DFT results

When Tl6I5Br [C2/m] is calculated with r²SCAN+rVV10, the electrons per atom (filled shells, Tl 6s) is 2.0, the band centre from the valence band top (filled shells, Tl 6s) is -4.21 eV, the electrons per atom (filled shells, Tl 6p) is 0.9, the electrons per atom (filled shells, I 5p) is 5.2, the band centre from the valence band top (filled shells, I 5p) is -1.72 eV and the electrons per atom (filled shells, Br 4p) is 5.4. We ran r²SCAN+rVV10 on intermetallic Sr$_3$Mg$_2$Bi$_4$ [C2/m] and found that its reflectance (450 nm) is 45 %, its reflectance (550 nm) is 40 %, its reflectance (633 nm) is 36 % and its reflectance (650 nm) is 36 %. We ran r²SCAN+U+rVV10 on RbMn(O2)Cl3 [Pcca] and found that its density is 2.86 g/cm³. When Sb$_2$Te$_3$ [C2/m] is calculated with HSE06, the calculated band gap is 0.6 eV. Measurements on Sb2Te3 (phase not stated) find a band gap of 0.3 eV (approximate value, p-type). We ran HSE06 on Zr7O11N2 [P1] and found that its electronic permittivity is 5.14, its refractive index is 2.27, its birefringence is 0.020, its reflectance below the gap is 0.150 and its electronic polarisability is 32.5 Å³ per formula unit. We ran r²SCAN+rVV10 with HSE06 band edges on the NbSe$_2$/PtSe$_2$ monolayer contact (remark: this method failed a lab check: a barrier's change between two contacts, against spectra) and found that its electron barrier is 1.31 eV and its hole barrier is 0.434 eV. When B1 HoN (r2SCAN-optimized structure) is calculated with r²SCANh (remark: 4f levels left out), the calculated band gap is 0.9 eV. Measurements on HoN (Fm-3m) find a smallest direct gap of 1.48 eV (film, optical spectroscopy). When a (10$\bar{1}$) slab of alpha-GdB$_3$O$_6$ (terminated by 2 O, with B beneath) is calculated with r²SCAN, the moment within spheres of topmost atoms (Gd) is 6.88 μB. We ran HSE06 on the Y-Li pair (Y$_\text{Al}$–Li$_\text{Al}$) in AlN (aluminum nitride) and found that its metastable transition level above valence band (0/-1) is 1.12 eV and its metastable transition level below conduction band (0/-1) is 4.48 eV. When a native N interstitial in Na$_4$CdU$_3$N$_8$ (sodium cadmium uranium nitride) [R$\bar{3}$m] (in equilibrium with the competing phases the host would decompose into) is calculated with r²SCAN with HSE06 band edges, the formation energy with Fermi level at valence band top (charge -1) is 2.64 eV and the formation energy with Fermi level at valence band top (charge -3) is 8.08 eV. When Zr$_2$Y$_2$O$_2$N$_2$I$_3$F [C2/m] is calculated with r²SCAN+rVV10, the bulk modulus is 43 GPa. We ran r²SCAN on a (101) slab of Ti$_2$VC$_2$ (titanium vanadium carbide) [C2/m] (Ti$_2$VC$_2$-terminated, with Ti$_2$VC$_2$ beneath) and found that its work function is 4.0 eV. When AgBa$_2$O$_2$Cl [R$\bar{3}$m] is calculated with r²SCAN+rVV10, the electrons per atom (filled shells, Cl 3p) is 5.8 and the band centre from the valence band top (filled shells, Cl 3p) is -3.13 eV. We ran r²SCAN with HSE06 band edges on a substitutional N impurity at the O site in trirutile Ta$_2$MgO$_6$ (4f site at (0.31, 0.31, 0), at the chemical potential limit giving the lowest defect formation energy) (remark: further charges may be stable) and found that its formation energy with Fermi level at valence band top (charge 0) is 2.49 eV and its formation energy with Fermi level at valence band top (charge -1) is 3.89 eV. When Mg$_3$Rh$_5$B$_2$ (magnesium rhodium boride) [P4/mbm] is calculated with r²SCAN, the volume is 13 Å³/atom. We ran r²SCAN+U+rVV10 on CsCaTiBr$_6$ (cesium calcium titanium bromide) [C2] and found that its Curie Weiss temperature is 0.94 K.